First-principles data

According to DFT (PBEsol), Li2CN2 [I4/mmm] (+0.5% biaxial strain in the (001) plane) has a static dielectric constant of 5.2.
At the N12 level, pyrite-type tin(IV) oxide [Pa3̄] (+1% uniaxial strain along [111]) shows a calculated band gap of 1.03 eV. As measured, unstrained SnO2 (P42/mnm) has a band gap of 3.6 eV (300 K, optical).